{"compound": "Ca2RhNiZn", "space_group": "Imm2", "system": "P = 3 GPa", "method": "PET-OMat-S (machine-learned potential)", "lowest Γ-point phonon frequency excluding acoustic modes (imaginary reported as negative) [cm^-1]": 112.0}
{"compound": "NbIrCo2", "space_group": "P4/mmm", "method": "DFT (r2SCAN)", "lowest Γ-point phonon frequency excluding acoustic modes (imaginary reported as negative) [cm^-1]": 151.5, "phonon-limited basal-plane resistivity at 300 K [uOhm cm]": 11.39, "c-axis electron-phonon resistivity at 300 K [uOhm cm]": 9.593, "electron-phonon coupling strength λ": 0.214, "electronic mean free path at T = 300 K [nm]": 12.72}
{"compound": "Eu2O2Se", "space_group": "P-3m1", "system": "-1% uniaxial strain along [11-20]", "method": "DFT (PBEsol)", "lowest Γ-point phonon frequency excluding acoustic modes (imaginary reported as negative) [cm^-1]": 97.34}
{"compound": "KCaAt3", "space_group": "P6_3/mmc", "method": "DFT (PBEsol)", "lowest Γ-point phonon frequency excluding acoustic modes (imaginary reported as negative) [cm^-1]": -34.75, "mean high-frequency relative permittivity": 4.030, "polarization-averaged long-wavelength refractive index": 2.008, "Δn (ne − no)": -0.023}
{"compound": "Ca2CuO2F2", "space_group": "I4/mmm", "method": "DFT (PBEsol)", "lowest Γ-point phonon frequency excluding acoustic modes (imaginary reported as negative) [cm^-1]": -113.9}
{"compound": "1T-SnSe2", "space_group": "P-3m1", "system": "P = 1 GPa", "method": "r2SCAN+D3(BJ)", "lowest Γ-point phonon frequency excluding acoustic modes (imaginary reported as negative) [cm^-1]": 127.9, "direction-averaged lattice contribution to the thermal conductivity at 300 K [W/(m·K)]": 7.268, "κL (⊥ c, 300 K) [W/(m·K)]": 9.905, "average κL at 300 K (isotopically pure) [W/(m·K)]": 7.421, "experiment": "SnSe2 (P-3m1) at ambient pressure: thermal conductivity = 6.9 W/(m K) (single crystal, in the basal plane, 300 K, laser flash)"}
{"compound": "K2AgOBr", "space_group": "P4/mmm", "method": "DFT (r2SCAN)", "lowest Γ-point phonon frequency excluding acoustic modes (imaginary reported as negative) [cm^-1]": 45.87}
{"compound": "In2Al2N3As", "space_group": "Pmm2", "method": "DFT (r2SCAN)", "lowest Γ-point phonon frequency excluding acoustic modes (imaginary reported as negative) [cm^-1]": 73.61}
{"compound": "tetragonal SrCuO2", "system": "-1.6% biaxial strain parallel to (001)", "method": "PET-OMAD-S (machine-learned potential)", "lowest Γ-point phonon frequency excluding acoustic modes (imaginary reported as negative) [cm^-1]": 153.2}
{"compound": "CdZnSn2As4", "space_group": "I-4", "system": "at 6 GPa", "method": "MACE-MPA-0 (machine-learned potential)", "lowest Γ-point phonon frequency excluding acoustic modes (imaginary reported as negative) [cm^-1]": 33.27}
{"compound": "Ba2CN2O", "space_group": "R-3m", "method": "DFT (PBEsol)", "lowest Γ-point phonon frequency excluding acoustic modes (imaginary reported as negative) [cm^-1]": 49.12, "mean high-frequency relative permittivity": 3.776, "polarization-averaged long-wavelength refractive index": 1.943, "Δn (ne − no)": 0.283}
{"compound": "TiNiGe", "space_group": "Pnma", "system": "-0.75% biaxial strain in the (001) plane", "method": "DFT (PBEsol)", "lowest Γ-point phonon frequency excluding acoustic modes (imaginary reported as negative) [cm^-1]": 114.0}
{"compound": "Cu6SnWSe4S4", "space_group": "Imm2", "system": "+0.8% biaxial strain in the (010) plane", "method": "hybrid DFT (HSE06)", "lowest Γ-point phonon frequency excluding acoustic modes (imaginary reported as negative) [cm^-1]": 50.16}
{"compound": "HfZrTi2S8", "space_group": "P3m1", "system": "-1% uniaxial strain along [11-20]", "method": "r2SCAN+D3(BJ)", "lowest Γ-point phonon frequency excluding acoustic modes (imaginary reported as negative) [cm^-1]": 20.72}
{"compound": "BSi2As", "space_group": "I-42d", "method": "SevenNet-0 (machine-learned potential)", "lowest Γ-point phonon frequency excluding acoustic modes (imaginary reported as negative) [cm^-1]": 78.94}
{"compound": "Hf5Hg", "space_group": "P4/mmm", "method": "DFT (r2SCAN)", "lowest Γ-point phonon frequency excluding acoustic modes (imaginary reported as negative) [cm^-1]": 54.83}
{"compound": "Sn4TiS4Se6", "space_group": "P3m1", "method": "r2SCAN+D3(BJ)", "lowest Γ-point phonon frequency excluding acoustic modes (imaginary reported as negative) [cm^-1]": 13.02}
{"compound": "MoAg2Co", "space_group": "Cmcm", "method": "MACE-MPA-0 (machine-learned potential)", "lowest Γ-point phonon frequency excluding acoustic modes (imaginary reported as negative) [cm^-1]": -57.66}
{"compound": "TaRu3Ga2", "space_group": "P4/mmm", "method": "hybrid DFT (HSE06)", "lowest Γ-point phonon frequency excluding acoustic modes (imaginary reported as negative) [cm^-1]": 85.19}
{"compound": "Pd3Zn", "space_group": "Pm-3m", "system": "+0.75% biaxial strain parallel to (001)", "method": "PET-OMAD-S (machine-learned potential)", "lowest Γ-point phonon frequency excluding acoustic modes (imaginary reported as negative) [cm^-1]": 133.1}
{"compound": "HfZrRu2Sb2", "space_group": "P-4m2", "system": "uniaxial [110] strain of -1.2%", "method": "MACE-MPA-0 (machine-learned potential)", "lowest Γ-point phonon frequency excluding acoustic modes (imaginary reported as negative) [cm^-1]": 94.09}
{"compound": "Mg3Y3RhAgAu", "space_group": "P-6", "method": "PET-MAD-S 1.6 (machine-learned potential)", "lowest Γ-point phonon frequency excluding acoustic modes (imaginary reported as negative) [cm^-1]": 69.77}
{"compound": "NbAuLi", "space_group": "Cmme", "method": "SevenNet-0 (machine-learned potential)", "remark": "doubtful: it relaxed to a cell whose proportions differ from the given one's by over 8%", "lowest Γ-point phonon frequency excluding acoustic modes (imaginary reported as negative) [cm^-1]": 50.72}
{"compound": "monoclinic MgWO4", "system": "-2% biaxial strain parallel to (001)", "method": "PET-OMAD-S (machine-learned potential)", "lowest Γ-point phonon frequency excluding acoustic modes (imaginary reported as negative) [cm^-1]": 97.94}